DFT results

Formula	Symmetry	System	Functional	Volume [Å³ per atom]	expt.
BiGaTe3	P21/m	-	r²SCAN+rVV10	36.5	-
hexagonal NbRu₅	P-62m	-	PBEsol	14.0	-
rhombohedral K₂HgThI₆	R3	-	r²SCAN+rVV10	49.0	-
orthorhombic Nb₂WMoSe₈	Pmm2	[100] axis strained uniaxially by +2.25%	rev-vdW-DF2	21.5	-
CuZn	Pmmn	-	SevenNet-l3i5 (machine-learned potential)	13.1	CuZn (Pm-3m): volume 12.77 Å³/atom (diffraction)
orthorhombic Ti₂PtAl₃	Cmmm	-	HISS	15.2	-
La2AsBi	Imma	-	PET-OMAD-S (machine-learned potential)	32.3	-
tetragonal Y₂PdPt₃Al₄	P-4m2	-	r2SCAN	18.3	-
orthorhombic MoAl₃	Immm	spin polarization neglected	r2SCAN	14.9	MoAl3 (Cm): volume 15.11 Å³/atom (diffraction)
tetragonal Ta₅RuGe₂	P-4m2	-	HSE06	16.3	-
hexagonal SrRh₆Sn₃As	P-6m2	-	r2SCAN	17.7	-
orthorhombic HfZrN	Pmn2₁	-	r2SCAN	15.7	-
cubic NaAg₃ZrS₄	P-43m	-	PBEsol	24.3	-
tetragonal RbTeO₃	I4mm	-	r2SCAN	17.0	-
orthorhombic Ag₂PbSeTe₂	Cmc2₁	-	PBEsol	31.6	-
Ca3Mg2As2S2	P-3m1	-	r2SCAN	23.3	-
defect chalcopyrite HgIn₂Te₄	-	-	r2SCAN	36.3	volume 33.81 Å³/atom (diffraction)
cubic SiO₂	Im-3m	-	r2SCAN	20.1	SiO2 (P3121): volume 12.58 Å³/atom (diffraction)
tetragonal BaPdZnGe₂	I-4m2	-	r2SCAN	21.3	-
cubic La₄AuAl₁₂	Im-3m	-	r2SCAN	21.2	-
orthorhombic PdNi₂	Immm	-	MEAM (force field)	12.4	-
trigonal Ba₃Pd₄Bi₂Sb₂	P-3m1	-	r²SCAN+rVV10	29.4	-
orthorhombic SrCoPdAl₅	Imm2	-	r2SCAN	18.2	-
monoclinic Na₂CeCu₂Te₄	C2/m	-	r²SCAN+rVV10	27.3	-